DFT (r2SCAN) predicts that Zr replacing Nb in C15 NbCr2 (1 out of 8) has a DOS near EF (about ±0.4 eV) of 0.953 states/eV per atom.
vdW-DF3-opt2 gives Ti4Ta4Se3S (I4mm) a DOS near EF (about ±0.4 eV) of 0.598 states/eV per atom.
DFT (PBEsol) predicts that Hg replacing Ga (9-fold site) in LaPt6Ga4 (No. 187) (1 out of 12) has a DOS near EF (about ±0.4 eV) of 0.408 states/eV per atom.
DFT (r2SCAN) predicts that W4Cr9 (No. 166) has a DOS near EF (about ±0.4 eV) of 1.032 states/eV per atom.
DFT (r2SCAN) gives Cl replacing C (next to 3 Al and 3 Zr) in Al4Zr2C5 (No. 166) (1 out of 20) a DOS near EF (about ±0.4 eV) of 0.117 states/eV per atom.
hybrid DFT (HSE06) gives Fe replacing Rh in Rh3Pt (No. 221) (1 out of 24) (remark: doubtful: the cells may be in different spin or electronic states, so their differences needn't come from the stated change) a DOS near EF (about ±0.4 eV) of 0.757 states/eV per atom, a spin polarization near the Fermi level of 3.28 % and a M_tot per cell of 3.196 Bohr magnetons.
LDA (VWN) gives BaMg2Pt (No. 63) a DOS near EF (about ±0.4 eV) of 0.543 states/eV per atom.
DFT (r2SCAN) predicts that a neutral vacancy on the Al sublattice in V6Al2C (No. 71) (36-site supercell) has a DOS near EF (about ±0.4 eV) of 0.719 states/eV per atom.
DFT (PBEsol) predicts that HfZr5C (No. 8) has a DOS near EF (about ±0.4 eV) of 0.996 states/eV per atom, a G_VRH of 51.91 GPa, a Young's modulus E in the Hill approximation of 134.6 GPa, a maximum zone-centre phonon frequency ω_max of the modelled cell of 562.2 cm^-1, a ΔH_mix relative to Hf6C (P-31m) and Zr6C (P-31m) of 0.440 meV atom⁻¹ and a Poisson's ratio (Voigt–Reuss–Hill average) of 0.296.
HLE17 predicts that As substituting for Al in γ′-Ni3Al (Pm-3m) (1 in 8) has a DOS near EF (about ±0.4 eV) of 0.799 states/eV per atom, a spin polarization near the Fermi level of -29.48 %, a M_tot per cell of 3.339 Bohr magnetons and a highest spin magnetic moment among all atomic sites of 0.165 Bohr magnetons.
DFT (PBEsol) predicts that a neutral Sn interstitial in La3IrPd2Sn3 (P-62m) (27-atom cell) has a DOS near EF (about ±0.4 eV) of 0.390 states/eV per atom.
DFT (LDA) gives FeRu2In (No. 166) a DOS near EF (about ±0.4 eV) of 1.053 states/eV per atom and a highest spin magnetic moment among all atomic sites of 2.781 Bohr magnetons.
HSE06+D3(BJ) gives TiNb3S8 (P-3m1) (-3% biaxial strain in the (0001) plane) a DOS near EF (about ±0.4 eV) of 0.288 states/eV per atom.
SG4 gives Sn5Ge10Pb (No. 156) a DOS near EF (about ±0.4 eV) of 0.149 states/eV per atom.
DFT (r2SCAN) predicts that Mg6Rh8ZnCd (Cmmm) (on the lattice of Mg6Pt8ZnCd) has a DOS near EF (about ±0.4 eV) of 0.851 states/eV per atom.
DFT (r2SCAN) gives gamma′-tetracobalt nitride a DOS near EF (about ±0.4 eV) of 0.872 states/eV per atom, a spin polarization near the Fermi level of -77.88 % and a highest spin magnetic moment among all atomic sites of 2.074 Bohr magnetons. Experiment gives Co4N (Pm-3m) an ordered moment of 1.48 μB (film, for Co, 300 K, XMCD).
DFT (PBEsol) predicts that Y replacing Rh in A15 Cr3Rh (12.5% Y doping) has a DOS near EF (about ±0.4 eV) of 1.346 states/eV per atom.
DFT (r2SCAN) predicts that Ge replacing Al in copper aluminate (No. 141) (1 out of 8) has a DOS near EF (about ±0.4 eV) of 0.248 states/eV per atom, a spin polarization near the Fermi level of -96.26 %, a M_tot per cell of 3 Bohr magnetons and a highest spin magnetic moment among all atomic sites of 0.594 Bohr magnetons.
DFT (LDA) predicts that C11b Cr2Al has a DOS near EF (about ±0.4 eV) of 0.753 states/eV per atom.
DFT (r2SCAN) gives Cd6STe5 (No. 12) a DOS near EF (about ±0.4 eV) of 0.322 states/eV per atom.
DFT (PBEsol) gives Bi substituting for Ti in Ti2GaC MAX phase (P63/mmc) (1 in 16) a DOS near EF (about ±0.4 eV) of 0.398 states/eV per atom.
DFT (LDA) gives Ca2Ru2BC (No. 99) a DOS near EF (about ±0.4 eV) of 0.654 states/eV per atom.
OFR2 predicts that TaS2 (P-6m2) has a DOS near EF (about ±0.4 eV) of 0.641 states/eV per atom.
N12 gives Fe2PdNi5 (Pbam) (-0.5% biaxial strain in the (001) plane) a DOS near EF (about ±0.4 eV) of 0.987 states/eV per atom, a spin polarization near the Fermi level of -67.16 % and a highest spin magnetic moment among all atomic sites of 2.805 Bohr magnetons.